- CrS₂Tl [R3̄m]: r²SCAN volume 20.8 Å³/atom [expt.: CrS2Tl (R3m): volume = 19.80 Å³/atom (diffraction)]
- Ni₃O₁₂Re₄ [Im3̄]: PBE formation energy per atom -1.18 eV per atom
- LaN₃W [Pna2₁]: r²SCAN magnetic moment 0.00 Bohr magnetons per atom
- Ga₂V [P6/mmm]: r²SCAN lowest zone-centre optic mode frequency (negative when imaginary) 63.64 cm⁻¹
- C₄Ta₃V [Cmmm]: PBEsol lowest zone-centre optic mode frequency (negative when imaginary) 67.45 cm⁻¹
- GaNbNi [F4̄3m]: PBE D_calc 7.72 g cm⁻³, E_hull (compound itself excluded from the hull) -12 meV atom⁻¹, cohesion energy 5.16 eV per atom
- AgNO3 [R-3c], on the lattice of NaNO3: PBE+D3 (remark: doubtful) CBM effective mass 2.25 m_0
- BMgO₄Sb [Pnma]: HSE06 high-frequency dielectric constant 3.21, lowest optical phonon frequency at Γ 65 cm⁻¹, highest optical phonon frequency for q → 0 including the nonanalytic term 1408 cm⁻¹
- S₂SnZn [P6̄m2]: HSE06@PBE theoretical band gap 1.34 eV
- Mg3Ni20B6 [Fm-3m], neutral Mg-on-Ni antisite (3-fold site), 29-atom cell: r²SCAN DOS near E_F (about ±0.4 eV) 0.607 states/eV per atom
- Bi₂CaMg₂ [P3̄m1]: PBEsol D_calc 5.706 g cm⁻³, average nearest-neighbor distance 2.987 Å, a-axis lattice constant 4.734 Å, cell length c 7.598 Å, Bi-site bond length averaged over the 7 nearest neighbours 3.078 Å [expt.: density = 5.8 g/cm³ (Al2CaSi2 type, direct density measurement), a = 4.724 Å (trigonal CaAl2Si2-type, 300 K, powder XRD)]
- Sc₂Si [P6₃/mmc], on the lattice of Sc2Al: vdW-DF-cx theoretical band gap 0.00 eV